beta-Si3N4 in P63/m, O on N's site next to O on N's site
functional: r2SCAN
remark: the host may rearrange around O_N–O_N(-2); the host may rearrange around O_N(-1)
binding energy of the complex (O_N (q = -1) + O_N (q = -1) ⇌ (O_N–O_N) (q = -2), > 0 is attractive): 0.61 eV

tetragonal CsNa2SbSe4 in I-42m, As_Se defect, 1 in 16
functional: LDA
net spin magnetisation per cell: 1 Bohr magnetons
maximum site-projected spin moment: 0.284 Bohr magnetons

orthorhombic CaFeNiO9P2 in Pnma
functional: r2SCAN+U shifted to the HSE06 gap
n (E ∥ a, λ = 589 nm): 1.86
index of refraction along b at a wavelength of 589 nm: 2.12
refractive index along the c axis at 589 nm: 1.73

monoclinic AsP in C2/m, at 0.5 GPa
functional: HSE06
N(E) within ~0.2 eV of E_F: 0.153 states/eV per atom
average Fermi velocity: 13.21 10⁵ m/s

rhombohedral Ag2AlPdSc4 in R-3m
functional: r2SCAN
V_zz at the Pd nucleus: 1.28 ×10²¹ V/m²
electric field gradient asymmetry η at the palladium nucleus: 0.00
Pd quadrupolar coupling constant C_Q (absolute value): 20.4 MHz
highest zero-field quadrupole resonance frequency of the Pd nuclei: 6.13 MHz
V_zz at the Ag nucleus: 0.92 ×10²¹ V/m²
electric field gradient asymmetry η at the silver nucleus: 0.00

Fe3C(110) with a Li(110) overlayer
functional: r2SCAN+rVV10
ideal work of separation: 2.21 J/m²
shortest interfacial contact distance: 2.03 Å
contact potential difference: -1.23 eV

MnAu5Zn in P4/mmm
functional: r2SCAN
magnitude of the spin contribution to the manganese magnetic moment in the presence of SOC: 4.39 Bohr magnetons

trigonal Al3InP3Sb in P3m1
functional: HSE06
calculated electronic band gap: 1.05 eV

Fe4N(110)/CdTe(110)
functional: r2SCAN+rVV10 with HSE06 band edges
remark: this method failed a lab check: a barrier's change between two metals on one substrate
electron Schottky barrier: 0.163 eV
hole Schottky barrier: 1.13 eV

tetragonal Ir4Mg3Zr in P4/mmm
functional: r2SCAN
PDOS(E_F) of zirconium 4d orbitals per eV per atom of Zr: 0.33
PDOS(E_F) of iridium 5d orbitals per eV per atom of Ir: 0.32

C8H5F in P21
functional: r2SCAN+rVV10
electron effective mass: 5.30 m0

monoclinic ordered Cd0.5Zn0.5Te in Cm
functional: r2SCAN
remark: signs depend on the cell's orientation
d31 coefficient for second-harmonic generation: -39.4 pm/V
d11 coefficient for second-harmonic generation: -28.2 pm/V
d33 coefficient for second-harmonic generation: 23.7 pm/V
d12 coefficient for second-harmonic generation: 22.8 pm/V
d32 coefficient for second-harmonic generation: 12.1 pm/V
d13 coefficient for second-harmonic generation: -5.13 pm/V

monoclinic PRhSb in P21/c, at 300 K
functional: r2SCAN
lattice contribution to the thermal conductivity along a within one grain of size 100 nm: 9.8 W/mK
κ_L ∥ b (within one 100 nm grain): 12 W/mK
grain-interior phonon thermal conductivity parallel to c at 100 nm grain size: 9.9 W/mK

cubic B6Fe21Ti2 in Fm-3m
functional: r2SCAN
calculated electronic band gap: 0.00 eV

orthorhombic Ca2Pb in Pnma
functional: r2SCAN
calculated electronic band gap: 0.31 eV
experimental value: band gap 0.46 eV (temperature dependence of resistivity)

orthorhombic CaCu2Ge4La in Amm2
functional: r2SCAN
Im ε_inter at ħω = 0.5 eV: 56
Im ε_inter at ħω = 0.75 eV: 37
Im ε_inter at ħω = 1 eV: 26
Im ε_inter at ħω = 1.25 eV: 21
Im ε_inter at ħω = 1.5 eV: 20
Im ε_inter at ħω = 2 eV: 17

orthorhombic Al2BaS4 in Cccm
functional: r2SCAN+rVV10
n-type DOS effective mass: 0.75 m0
N_C (300 K): 1.6e+19 cm^-3
energy separation to the next conduction band: 0.33 eV
hole mass: 1.4 m0
m*_DOS,h: 2.7 m0
effective density of states in the valence band at 300 K: 1.1e+20 cm^-3

orthorhombic AuSr3Zn in Pmmn
functional: r2SCAN
PDOS(E_F) of strontium 4d orbitals per eV per atom of Sr: 0.76
PDOS(E_F) of gold 5d orbitals per eV per atom of Au: 0.041
PDOS(E_F) of zinc 3d orbitals per eV per atom of Zn: 0.004

Cu2ZnGeS4 in Fmm2
functional: r2SCAN
lattice constant a: 7.467 Å
lattice constant b: 7.468 Å
c lattice constant: 10.62 Å
ρ: 4.411 g/cc
mean distance to the closest neighbouring atom: 2.273 Å
mean bond length at the Ge site for 4-fold coordination: 2.255 Å
experimental value: Cu2ZnGeS4 (orthorhombic, Pmn21): density 4.34 g/cm³

Ba2PdPt3Ga4 in P-4m2
functional: r2SCAN
Im ε_inter at ħω = 0.5 eV: 75
Im ε_inter at ħω = 0.75 eV: 46
Im ε_inter at ħω = 1 eV: 37
Im ε_inter at ħω = 1.25 eV: 26
Im ε_inter at ħω = 1.5 eV: 21
Im ε_inter at ħω = 2 eV: 14

B6O(0001) with a Si2N2O(110) overlayer
functional: r2SCAN+rVV10
ideal work of separation: 2.79 J/m²
shortest interfacial contact distance: 1.50 Å
dipole-induced potential shift at the interface: -0.23 eV

orthorhombic ordered CdSe0.25Te0.75 in Cmmm, on the lattice of Ca4SeTe3
functional: GAM
N(E) within ~0.2 eV of E_F: 0.595 states/eV per atom

trigonal As2CuYZn in P3m1
functional: r2SCAN
low-frequency dielectric constant: 26.9

non-crystalline Te0.63Sb0.24Si0.13
functional: r2SCAN with HSE06's shift
remark: a learned potential made the glass
index of refraction at 1550 nm: 3.935

chalcopyrite AgAlSe2
functional: HSEsol, of the electrons alone, at long wavelengths
linear birefringence: 0.057
RI: 2.446
experimental value: refractive index 2.47 (chalcopyrite)

tetragonal Ge3HfLa2Pt4 in P-4m2
functional: r2SCAN
V_zz at the La nucleus: 6.74 ×10²¹ V/m²
electric field gradient asymmetry η at the lanthanum nucleus: 0.22
La quadrupolar coupling constant C_Q (absolute value): 33.6 MHz
highest zero-field quadrupole resonance frequency of the La nuclei: 7.16 MHz
electric field gradient asymmetry η at the hafnium nucleus: 0.00

P63/mmc MnTe(10-12) on Amm2 BaTiO3(100)
functional: r2SCAN+rVV10 with HSE06 band edges
valence band offset of MnTe with respect to BaTiO3: 3.48 eV
conduction band offset of MnTe with respect to BaTiO3: 1.03 eV

trigonal CaCl6InRb in P-31c
functional: r2SCAN+rVV10 shifted to the HSE06 gap
long-wavelength refractive index: 1.64
high-frequency relative permittivity: 2.69
index of refraction at 589 nm: 1.66
long-wavelength birefringence: 0.012
589 nm birefringence: 0.013
Abbe number V_d: 41

α-Cl3CsPb, +3% uniaxial strain along [110], other dimensions held
functional: r2SCAN
calculated electronic band gap: 2.49 eV

monoclinic C3CrLa2W in Cm
functional: r2SCAN
total magnetic moment per atom: 0.00 Bohr magnetons per atom

monoclinic Ge2K2O7Zr in C2/c, V_O defect, site 4e at 0 0.14 0.25, in the growth that favours it most
functional: r2SCAN with HSE06 band edges
remark: further charges may be stable
formation energy at the VBM for charge state +2: -4.93 eV
formation energy at the VBM for charge state 0: 0.52 eV

tetragonal F8IRb in P4/nmm
functional: r2SCAN
effective mass of holes in the a–b plane: 45 m0